Tm$_{4}$Pt$_{17}$Al$_{3}$ [P4/mmm, #123]
functional: r²SCAN
volume: 16 Å³/atom

AlAg [P4/mmm, #123]
functional: r²SCAN
volume: 16 Å³/atom
experiment: AlAg (R-3m): volume = 17.18 Å³/atom (diffraction)

Ba2ZrTiO6 [P4mm]
functional: PBEsol
volume: 14 Å³/atom

potassium monoxide (K$_{2}$O) [P-62m, #189]
functional: r²SCAN+rVV10
volume: 19 Å³/atom
experiment: K2O (Fm-3m): volume = 22.22 Å³/atom (diffraction)

Ca3MgPb2 [I-42d]
functional: r²SCAN
volume: 34 Å³/atom

Na4BrCl3 [Pm-3m]
functional: rSCAN
volume: 23 Å³/atom

cubic gallium(III) phosphide, biaxial ε$_{∥}$ = +0.75%, (001) plane
functional: GFN1-xTB (tight binding)
volume: 23 Å³/atom
experiment: unstrained GaP (F-43m): volume = 20.24 Å³/atom (diffraction)

molybdenum(IV) telluride (MoTe$_{2}$) [P-6m2, #187]
functional: r²SCAN+D4
volume: 28 Å³/atom
experiment: MoTe2 (P63/mmc): volume = 24.96 Å³/atom (diffraction)

delafossite silver indium oxide, biaxial ε$_{∥}$ = -0.5%, (0001) plane
functional: SCAN
volume: 15 Å³/atom
experiment: unstrained AgInO2 (R-3m): volume = 14.63 Å³/atom (diffraction)

VIBr2 [P-1]
functional: r²SCAN+U+rVV10
volume: 31 Å³/atom

NaSrTl$_{2}$ [Fm-3m, #225]
functional: PBEsol
volume: 29 Å³/atom

O6PaRb2Ta [Fm-3m]
functional: r²SCAN+U
volume: 15 Å³/atom

Tm$_{5}$Pd$_{2}$Cd [I4/mcm, #140]
functional: r²SCAN
volume: 24 Å³/atom

Au$_{3}$TeBr [R3m, #160]
functional: r²SCAN+rVV10
volume: 27 Å³/atom

wurtzite InN [P63mc], +1.2% uniaxial strain along [11-20]
functional: GFN1-xTB (tight binding)
volume: 17 Å³/atom
experiment: unstrained InN (P63mc): volume = 15.39 Å³/atom (diffraction)

Hf$_{4}$ReOs$_{4}$Sn [R-3m, #166]
functional: r²SCAN
volume: 17 Å³/atom

NiP8 [C2/m]
functional: r²SCAN+rVV10
volume: 18 Å³/atom

Mn$_{3}$CuAu [I4mm, #107]
functional: r²SCAN
volume: 15 Å³/atom

3R-copper(I) aluminate, -0.75% uniaxial deformation along [11-20]
functional: PET-OMAD-S (machine-learned potential)
volume: 10 Å³/atom
experiment: unstrained CuAlO2 (R-3m): volume = 10.04 Å³/atom (diffraction)

RbS3Cl [R3m]
functional: r²SCAN
volume: 31 Å³/atom

HfTaSi [Ima2, #46]
functional: vdW-DF2
volume: 18 Å³/atom

Pd$_{4}$Al$_{3}$Si [R3, #146]
functional: r²SCAN
volume: 14 Å³/atom

Zr$_{5}$Ga$_{3}$ [P6$_{3}$/mcm, #193]
functional: PBE
volume: 20 Å³/atom

In2GaAlSb4 [P-42m]
functional: r²SCAN+rVV10
volume: 32 Å³/atom

Sc2O3 [Fddd]
functional: PBE
volume: 13 Å³/atom
experiment: Sc2O3 (Ia-3): volume = 11.96 Å³/atom (diffraction)

Rh2FeIn [Fm-3m]
functional: r²SCAN
volume: 15 Å³/atom

TmPdH$_{3}$ [Pm-3m, #221]
functional: r²SCAN
volume: 10 Å³/atom

MgZn$_{2}$Se$_{2}$Te [P3m1, #156]
functional: PBEsol
volume: 26 Å³/atom

CaGaAl [P-6m2, #187]
functional: PBEsol
volume: 21 Å³/atom

Ag [Fm-3m]
functional: r²SCAN
volume: 17 Å³/atom
experiment: volume = 16.87 Å³/atom (diffraction)

cadmoselite (cadmium(II) selenide), P = 1 GPa
functional: revPBE
volume: 30 Å³/atom
experiment: CdSe (P63mc) at ambient pressure: volume = 28.05 Å³/atom (diffraction)

B2 VRu [Pm-3m]
functional: PBE
volume: 14 Å³/atom
experiment: volume = 13.50 Å³/atom (diffraction)